Simulation summary

* K3OCl (R-3): DFT-r2SCAN computed band gap 1.6 eV
* AlSb (Pa-3): DFT-PBE volume 27 Å³/atom; vs experiment: AlSb (F-43m): volume = 28.86 Å³/atom (diffraction)
* Rb3NbO8 (I-42m): DFT-PBEsol density 4.004 g/cm³, mean distance to the nearest neighbour 1.860 Å, lattice constant a 7.058 Å, lattice constant c 7.947 Å, mean distance from the Nb site to its 8 nearest neighbours 2.031 Å; vs experiment: a = 7.061, c = 8.063 Å (single crystal, single-crystal X-ray diffraction)
* SrPbO3 (R3c): r2SCAN+rVV10 computed band gap 0.9 eV; vs experiment: SrPbO3 (Pnma): band gap = 1.76 eV (optical)
* ordered Cs0.75Na0.25F (Pm-3m): DFT-PBE mean electron effective mass 0.53 m_e
* Mg2Al2Se4S (P-3m1): rev-vdW-DF2 density 3.66 g/cm³, energy above competing phases 32 meV/atom
* Mn2ThO6 (P-31m): derived from a Pourbaix diagram (r2SCAN+U, with tabulated energies of ions and oxides) largest driving force per Mn atom to decompose in water at pH 14 from 0.6 to 1.5 V 0.51 eV
* Y2InGa3N6 (P31m): GLLB-SC computed band gap 2.2 eV
* In2Ga3AlN6 (P3m1): DFT-PBEsol computed band gap 0.7 eV
* NaBiO2 (C2/c): DFT-HSE06 computed least direct gap 2.00 eV
* InP, +1.5% biaxial strain parallel to (001), zero out-of-plane strain: GFN1-xTB (tight binding) energy relative to the unstrained cell 5.284 meV/atom, mean in-plane stress, positive in tension 2.040 GPa
* YFe4P2 (P4_2/mnm), double counting: fixed, kelvin: 600: PBEsol+DMFT at 600 K with a fixed double counting, paramagnetic paramagnet's gap by DMFT 0.0 eV, mass enhancement by DMFT 2.5, electronic heat capacity coefficient γ by DMFT, per formula unit 74.6 mJ/(mol K²), paramagnet's largest lasting local moment along one axis by DMFT 1.1 μB, largest instantaneous local moment along one axis by DMFT 2.08 μB
* MoSTe (R3m), two-dimensional crystal, 2 ML: PBE+D3(BJ) cleavage energy 0.8 J/m2
* ZnPtV2O8 (Pmma), substitutional nitrogen impurity at the oxygen site: the study of a defect (r2SCAN, against HSE06's band edges) defect's formation energy in mid-gap, under the growth that favours it 3.16 eV, peak energy of the acceptor's emission 0.85 eV, defect's classical barrier to capture 0.39 eV
* ordered In0.5Ga0.5I (Pmma): rev-vdW-DF2 density 5.24 g/cm³, energy above competing phases 5 meV/atom
* LaRh (P6_3/mmc): DFT-r2SCAN formation energy -0.8 eV/atom; vs experiment: LaRh (Cmcm): formation enthalpy = -113 kJ/mol (298 K, high temperature calorimetry)
* B1 NdP: DFT-r2SCAN (remark: 4f moments left out) net magnetic moment 0.0 μB/atom
* K2PdC2 (P-3m1): DFT-PBE computed smallest direct gap 1.429 eV; vs experiment: smallest direct gap = 2.55 eV (powder, diffuse reflectance)
* RbSr2Ta3O10 (P4/mmm): DFT-HSE06 volume 15 Å³/atom
* AgI (R3m): DFT-r2SCAN density 6.45 g/cm³, energy above competing phases 46 meV/atom, cohesive energy 2.33 eV/atom; vs experiment: AgI (phase not stated): density = 5.68 g/cm³ (298 K), cohesive energy = 109 kcal/mol (four-coordinate structure)
* Mg2SiO4 (Fd-3m), at 7.5 GPa: vdW-DF-C09 computed band gap 5.2 eV; vs experiment: Mg2SiO4 (forsterite, Pnma) at ambient pressure: band gap = 7.8 eV
* InBN2 (P-4m2), (110) plane strained biaxially by -0.5%: PBEsol on HSE06 bands+SOC electron mobility at 300 K (mean over directions) 677.4 cm²/(V s), electron mobility at 300 K (in the strained plane, on average) 676.9 cm²/(V s), electron mobility at 300 K (normal to the strained plane) 678.3 cm²/(V s), hole mobility at 300 K (mean over directions) 101.1 cm²/(V s), hole mobility at 300 K (in the strained plane, on average) 106.1 cm²/(V s), hole mobility at 300 K (normal to the strained plane) 91.09 cm²/(V s)
* Li2Cu3Be (R-3m): DFT-PBEsol logarithmic mean energy of the phonons that couple 20.9 meV, product of λ and the phonons' mean square energy 265 meV²
* SnOS (P213): DFT-HSE06 computed smallest direct gap 1.157 eV
* Ag2Lu2MgTe5 (R3m): r2SCAN+rVV10 volume 31 Å³/atom
* LiCaRhH6 (F-43m): DFT-r2SCAN density 3.05 g/cm³, energy above competing phases -30 meV/atom, cohesive energy 3.14 eV/atom
* LaSBr (Pmn21): PBE, of the electrons alone refractive index 2.284, birefringence 0.140
* Na3As-type Na3P: DFT-HSE06 computed band gap 1.1 eV
* SrIrAl4Si2 (P4/mmm): DFT-PBE density 4.91 g/cm³, energy above competing phases -52 meV/atom, cohesive energy 4.52 eV/atom, states at Fermi level 0.22 per eV per atom
* CrB-type VB: DFT-r2SCAN density 5.72 g/cm³, energy above competing phases -56 meV/atom, cohesive energy 6.35 eV/atom, states at Fermi level 0.28 per eV per atom; vs experiment: density = 5.62 g/cm³ (X-ray density)
* rhombohedral Sb2Se3, two-dimensional crystal, 3 ML: SevenNet-0+D3(BJ) (machine-learned potential) cleavage energy 0.4 J/m2
* Na2CdO2 (Ibam): DFT-PBE density 3.88 g/cm³, energy above competing phases 32 meV/atom, cohesive energy 2.98 eV/atom